{"compound": "ScMnSi", "system": "thin (100)-oriented layer, around 8 Å in thickness, indices relative to the ordered structure's axes, outermost Mn exchanged for V", "method": "PBEsol+DMFT", "electronic specific-heat coefficient γ [mJ/(mol K²)]": 10.494}
{"compound": "Na2MgGeO4", "space_group": "Pc, monoclinic", "method": "r2SCAN meta-GGA", "CV at 50 K [J/(mol K)]": 22.4, "CV at 100 K [J/(mol K)]": 64.8, "CV at 200 K [J/(mol K)]": 123.2, "CV at 298 K [J/(mol K)]": 152.8, "CV at 600 K [J/(mol K)]": 184.8, "CV at 1000 K [J/(mol K)]": 193.6}
{"compound": "(110)-oriented CoPtNi2Al2 surface", "space_group": "P4mm, tetragonal", "system": "4.0 Å thin film", "method": "PBEsol+DMFT", "electronic specific-heat coefficient γ [mJ/(mol K²)]": 27.564}
{"compound": "Co3V2O8", "space_group": "Cmc21", "method": "r2SCAN+U", "V(300 K) [Å³/atom]": 11.19, "density ρ at T = 300 K [g cm⁻³]": 4.64, "B_static [GPa]": 131, "K(T = 0 K) [GPa]": 128, "K(T = 300 K) [GPa]": 127, "heat capacity Cp at 300 K [J/(mol K)]": 246, "measured": "Co3V2O8 (Cmce): density = 4500 kg/m³, or 4.5 g/cm³; Co3V2O8 (Cmce): bulk modulus = 122 GPa (powder, high-pressure X-ray diffraction to 9.3 GPa); Co3V2O8 (Cmce): volume = 11.07 Å³/atom (diffraction)"}